Simulation summary

monoclinic Rh2Ba6PBr3 [C2/m] | r2SCAN+rVV10 | number of electrons in occupied 4p states per Br atom: 5.8 | occupied Br 4p band center relative to the valence band maximum: -4.37 eV
ilmenite-type SnCdO3 | DFT (r2SCAN) | calculated density: 7.070 g/cm3 | mean nearest-neighbor separation: 2.092 Å | unit-cell parameter a: 5.490 Å | length of lattice vector c: 15.07 Å | mean distance d_avg of the 6 nearest atoms from the Cd site: 2.353 Å [expt.: a = 5.453, c = 14.96 Å; SnCdO3 (perovskite type, Pnma): density = 7.615 g/cm³ (X-ray cell volume)]